With HSE06 hybrid DFT, we obtain for H6OsSr2 in Fm-3m, cubic a calculated Eg^dir of 3.73 eV, a calculated Eg^SOC of 3.39 eV and a calculated lowest direct bandgap including spin-orbit interaction of 3.51 eV.
Calculations on MnO6V2 in P-31m, trigonal with r²SCAN+U yield a calculated Eg^dir of 1.05 eV. Experimentally, MnO6V2 (C2/m) has a smallest direct gap of 1.44 eV (powder, diffuse reflectance).
Calculations on CaNi2O8P2 in C2/c, monoclinic with HSE06 hybrid DFT yield a calculated Eg^dir of 4.52 eV.
With HSE06 hybrid DFT, we obtain for C11H16O6 in P21, monoclinic a calculated Eg^dir of 5.83 eV and a calculated Eg^SOC of 5.82 eV.
With HSE06 hybrid DFT, we obtain for ordered Mg0.5Cd2.5AsCl3 in P-3m1, trigonal a calculated Eg^dir of 2.82 eV and a calculated Eg^SOC of 2.69 eV.
Calculations on Tl2TiTe3O12 in C2 with HSE06 hybrid DFT yield a calculated Eg^dir of 3.77 eV, a calculated Eg^SOC of 3.37 eV and a calculated lowest direct bandgap including spin-orbit interaction of 3.77 eV.
Calculations on GeKS3Tl in C2/m, monoclinic with HSE06 hybrid DFT yield a calculated Eg^dir of 2.84 eV, a calculated Eg^SOC of 2.39 eV and a calculated lowest direct bandgap including spin-orbit interaction of 2.80 eV.
With r2SCAN meta-GGA, we obtain for Fe2Ga5Zn in P42/m, tetragonal a calculated Eg^dir of 0.30 eV.
With HSE06 hybrid DFT, we obtain for Br6HoRbSn in P312, trigonal (remark: 4f levels left out) a calculated Eg^dir of 4.23 eV, a calculated Eg^SOC of 3.99 eV and a calculated lowest direct bandgap including spin-orbit interaction of 3.99 eV.
With HSE06 hybrid DFT, we obtain for Al4Se7Sn in Pc, monoclinic a calculated Eg^dir of 3.43 eV, a calculated Eg^SOC of 3.15 eV and a calculated lowest direct bandgap including spin-orbit interaction of 3.32 eV.
With HSE06 hybrid DFT, we obtain for Tl2WBr8 in C2/m a calculated Eg^dir of 0.34 eV, a calculated Eg^SOC of 0.24 eV and a calculated lowest direct bandgap including spin-orbit interaction of 0.25 eV.
Calculations on CuMnRb2S4 in Fddd, orthorhombic with HSE06 hybrid DFT yield a calculated Eg^dir of 0.83 eV.
With HSE06 hybrid DFT, we obtain for F6K2MnV in Fm-3m, cubic a calculated Eg^dir of 3.49 eV.
With HSE06 hybrid DFT, we obtain for Cl2OOs in Immm, orthorhombic a calculated Eg^dir of 1.87 eV.
With HISS, we obtain for AsI3 in R-3, rhombohedral (on the r2SCAN+rVV10 structure) a calculated Eg^dir of 3.15 eV.
Calculations on C10H22Cl4Se2Sn in C2/c, monoclinic with r²SCAN+rVV10 yield a calculated Eg^dir of 3.23 eV and a calculated Eg^SOC of 3.23 eV.
With HSE06 hybrid DFT, we obtain for Br10Mg3Rb4 in I4/mmm, tetragonal a calculated Eg^dir of 4.70 eV and a calculated Eg^SOC of 4.20 eV.
Calculations on Cl2H2I2U in C2/m, monoclinic with r²SCAN+rVV10 yield a calculated Eg^dir of 1.09 eV and a calculated Eg^SOC of 0.85 eV.
With r²SCAN+rVV10, we obtain for As2BaInRb in C2/m, monoclinic a calculated Eg^dir of 0.40 eV.
Calculations on CrFSe3Zr in P3m1, trigonal with r²SCAN+rVV10 yield a calculated Eg^dir of 0.98 eV.
With HSE06 hybrid DFT, we obtain for AlO3Sc perovskite in Pnma, orthorhombic a calculated Eg^dir of 6.77 eV.
With HSE06 hybrid DFT, we obtain for AgCl5HoK in C2/c, monoclinic (remark: 4f levels left out) a calculated Eg^dir of 5.03 eV.
With PBE0, we obtain for AgCl6Cs2Sb double perovskite in Fm-3m, cubic (on the r2SCAN+rVV10 structure) a calculated Eg^dir of 3.93 eV.
With GW (G₀W₀@r²SCAN), we obtain for Al6O12SSr4 in I-43m, cubic a calculated Eg^dir of 5.72 eV, a QP renormalization factor Z_VBM of 0.79, a quasiparticle renormalization factor Z at the CBM of 0.86, a calculated Eg^SOC of 5.71 eV and a calculated lowest direct bandgap including spin-orbit interaction of 5.71 eV.
Calculations on CsBaTmCl6 in P-31c with HSE06 hybrid DFT (remark: 4f levels left out) yield a calculated Eg^dir of 6.82 eV.
With HSE06 hybrid DFT, we obtain for P2S6Sn in R3, rhombohedral a calculated Eg^dir of 2.37 eV, a calculated Eg^SOC of 2.16 eV and a calculated lowest direct bandgap including spin-orbit interaction of 2.36 eV. In experiments on it, the band gap is 2.3 eV (layered rhombohedral R3, single crystal, UV-Vis-NIR transmission).
Calculations on AuI4KO12 in P1, triclinic with HSE06 hybrid DFT yield a calculated Eg^dir of 3.64 eV, a calculated Eg^SOC of 3.61 eV and a calculated lowest direct bandgap including spin-orbit interaction of 3.64 eV.
With HSE06 hybrid DFT, we obtain for Ba2Bi2Mn2O in P63/mmc, hexagonal a calculated Eg^dir of 1.49 eV and a calculated Eg^SOC of 1.00 eV.
With HSE06 hybrid DFT, we obtain for CsKO7U2 in P4/mmm, tetragonal a calculated Eg^dir of 3.64 eV, a calculated Eg^SOC of 2.78 eV and a calculated lowest direct bandgap including spin-orbit interaction of 3.18 eV.
With r2SCAN meta-GGA, we obtain for F5KTl4 in I4/m, tetragonal a calculated Eg^dir of 3.53 eV and a calculated Eg^SOC of 3.20 eV.
Calculations on Cd4OS3 in Pmn21, orthorhombic with HSE06 hybrid DFT yield a calculated Eg^dir of 1.80 eV.
With r²SCAN+rVV10, we obtain for FrRaBi in Pnma a calculated Eg^dir of 0.53 eV, a calculated Eg^SOC of 0.34 eV and a calculated lowest direct bandgap including spin-orbit interaction of 0.34 eV.